We ran SevenNet-l3i5 (machine-learned potential) on NaBi2NbSe6 in C2/m and found that its E_f is -0.56 eV per atom.
We ran r2SCAN on the random-alloy phase of Mg0.75Mn0.25CuSb in F-43m and found that its E_f is -0.28 eV per atom.
We ran r2SCAN on TaNiZn in Pmma and found that its E_f is -0.17 eV per atom.
When monoclinic iron disulfide (FeS2) in C2/m is calculated with r2SCAN, the E_f is -0.42 eV per atom. When FeS2 (Pa-3) is measured, the formation enthalpy is -171.5 kJ/mol (298 K).
When monoclinic Ba3Br4I4Sr in Pm is calculated with r2SCAN, the E_f is -2.46 eV per atom.
When RbLi2SeCl in I4mm is calculated with SCAN+rVV10 (remark: doubtful: the cell isn't fully relaxed), the E_f is -1.71 eV per atom.
When tetragonal Al2GaNi9 in P4/mmm is calculated with r2SCAN, the E_f is -0.38 eV per atom.
When orthorhombic KO4Pt2Rb in Amm2 is calculated with r2SCAN, the E_f is -1.05 eV per atom.